How well do first-principles methods describe chalcopyrite ZnSiAs2?

Band gap
- calculated, DFT-r2SCAN: 1.43 eV
- calculated, GW (G0W0@r2SCAN): 1.93 eV
- calculated, G0W0@r2SCAN, by G0W0, as the ionisation rates use it: 1.94 eV
- calculated, QSGW with the vertex: 2.03 eV
- calculated, DFT (LDA): 0.99 eV
- calculated, LDA+SOC: 0.91 eV
- calculated, DFT-HSE06: 1.77 eV
- calculated, DFT-PBEsol: 1.03 eV
- calculated, MS1: 1.49 eV
- calculated, PBE0: 2.42 eV
- calculated, mBJ: 1.76 eV
- calculated, GW (G0W0@HSE06): 1.85 eV
- calculated, DFT-PBE: 0.88 eV
- calculated, GW (G0W0@PBEsol): 1.57 eV
- measured: 1.74 eV (chalcopyrite, 300 K)

Lattice thermal conductivity at 300 K
- calculated, Boltzmann equation in r2SCAN+rVV10: 22.78 W/(m K)
- calculated, Boltzmann equation in the hybrid HSE06, by the Boltzmann equation in HSE06: 21.04 W/(m K)
- calculated, DFT-PBEsol: 19.34 W/(m K)
- calculated, PET-OMAD-S (machine-learned potential): 19.71 W/(m K)
- calculated, Boltzmann equation in PET-MAD, on a structure that the potential relaxed and DFT didn't, by the Boltzmann equation in a learned potential: 24.58 W/(m K)
- calculated, PET-OMat-S (machine-learned potential): 17.25 W/(m K)
- calculated, PET-MAD-S 1.6 (machine-learned potential): 24.14 W/(m K)
- calculated, Boltzmann equation in the hybrid HSE06: 21.06 W/(m K)
- calculated, DFT-r2SCAN: 21.8 W/(m K)
- calculated, Boltzmann equation in PBEsol: 19.24 W/(m K)
- calculated, Boltzmann equation in r2SCAN: 22.01 W/(m K)
- measured: 0.14 W/(cm K), or 14 W/(m K) (thermal conductivity, 300 K)

Direct gap
- calculated, DD-r2SCANH: 1.77 eV
- calculated, GW (G0W0@HSE06): 1.88 eV
- calculated, RS-DDH: 1.65 eV
- calculated, DFT-PBE: 0.89 eV
- calculated, r2SCAN+D4: 1.41 eV
- calculated, DFT-HSE06: 1.77 eV
- calculated, r2SCAN+D3: 1.40 eV
- calculated, PBE0: 2.42 eV
- calculated, GW (G0W0@r2SCAN): 1.68 eV
- calculated, GW (G0W0@PBEsol): 1.57 eV
- calculated, DFT-PBEsol: 1.03 eV
- calculated, PBEsol+U: 1.05 eV
- calculated, DFT (LDA): 0.98 eV
- calculated, DFT-r2SCAN: 1.43 eV
- measured: 2.12 eV (smallest direct gap, chalcopyrite, 300 K, A transition, pseudodirect material)

Pressure slope of the gap
- calculated, DFT-r2SCAN: -24.9 meV/GPa
- measured: 16 meV/GPa (300 K, absorption)

Debye temperature
- calculated, WC: 365.6 K
- calculated, DFT-r2SCAN: 382 K
- calculated, DFT-PBE: 358.3 K
- calculated, PET-OMAD-S (machine-learned potential): 362 K
- calculated, DFT-PBEsol: 364.8 K
- calculated, PET-OMAD-S+D3(BJ) (machine-learned potential): 362.3 K
- calculated, PET-OMat-S (machine-learned potential): 366.3 K
- measured: 336 K (chalcopyrite)
- measured: 347 K (chalcopyrite, calorimetric, 0 K value, low-temperature specific heat)
- measured: 346.6 K (chalcopyrite, calorimetric, extrapolated to 0 K, heat capacity)

Lattice constant c
- calculated, HSE06+D3: 10.79 Å
- calculated, PBE+D3: 10.9 Å
- calculated, DFT-r2SCAN: 10.93 Å
- calculated, DFT (LDA): 10.83 Å
- calculated, r2SCANh: 10.9 Å
- calculated, r2SCAN0: 10.86 Å
- calculated, DFT-PBEsol: 10.93 Å
- calculated, r2SCAN+D3: 10.87 Å
- calculated, r2SCAN+D4: 10.89 Å
- calculated, r2SCAN+rVV10: 10.89 Å
- calculated, BLYP: 11.26 Å
- calculated, DFT-PBE: 11.06 Å
- calculated, PBE0: 10.92 Å
- calculated, DFT-HSE06: 10.92 Å
- measured: 10.866 Å (chalcopyrite, 298 K)
- measured: 10.886 Å (experimental value quoted from earlier work)
- measured: 10.88 Å (chalcopyrite, 298 K)
- measured: 10.89 Å (chalcopyrite)

Electron mobility at 300 K
- calculated, AMSET without the carriers' screening of phonons (r2SCAN's bands fitted to HSE06's, with spin-orbit coupling): 543 cm²/(V s)
- calculated, PBEsol on HSE06 bands+SOC: 412.1 cm²/(V s)
- measured: 40 cm²/(V s) (1e+09 carriers per cm³, 298 K, n-type, non-stoichiometric)

Lattice constant a
- calculated, BLYP: 5.772 Å
- calculated, DFT-PBE: 5.673 Å
- calculated, HSE06+D3: 5.554 Å
- calculated, DFT-HSE06: 5.624 Å
- calculated, r2SCAN+rVV10: 5.586 Å
- calculated, DFT-PBEsol: 5.594 Å
- calculated, DFT (LDA): 5.531 Å
- calculated, DFT-r2SCAN: 5.606 Å
- calculated, r2SCAN+D4: 5.584 Å
- calculated, r2SCAN0: 5.596 Å
- calculated, PBE0: 5.627 Å
- calculated, RPBE: 5.727 Å
- calculated, r2SCAN+D3: 5.575 Å
- calculated, HSEsol: 5.576 Å
- measured: 5.61 Å
- measured: 5.59 Å (chalcopyrite)
- measured: 5.606 Å

Density
- calculated, DFT-HSE06: 4.66 g/cm³
- calculated, DFT-PBE: 4.538 g/cm³
- calculated, r2SCANh: 4.72 g/cm³
- calculated, r2SCAN+D4: 4.76 g/cm³
- calculated, DFT-r2SCAN: 4.71 g/cm³
- calculated, DFT-PBEsol: 4.724 g/cm³
- calculated, r2SCAN+rVV10: 4.75 g/cm³
- calculated, HSE06+D3: 4.86 g/cm³
- calculated, HSEsol: 4.79 g/cm³
- measured: 4.7 g/cm³ (chalcopyrite)

Entropy at 300 K
- calculated, DFT-PBEsol: 121.5 J/(K mol ZnSiAs2)
- calculated, PET-OMAD-S (machine-learned potential): 120.7 J/(K mol ZnSiAs2)
- measured: 129 J/(mol K) (standard entropy, 298 K, integrated from measured Cp, low-temperature calorimetry)